Simulation summary

Crystal & Symmetry & Case & Method & Result & expt. \\
\hline
KSbS$_{2}$ & C2/c & temperature: 300, bands: hse06, carriers: holes, doping: 19 & derived from HSE06 and from r²SCAN's bands fitted to HSE06's (with spin-orbit coupling) & calculated band gap with spin-orbit coupling 2.22 eV & band gap 1.67 eV (polycrystal, 300 K, database entry flagged as not calculated) \\
Fe$_{3}$AlB & Pm$\bar{3}$m & - & DFT (LDA) & net moment 0.83 μB/atom & - \\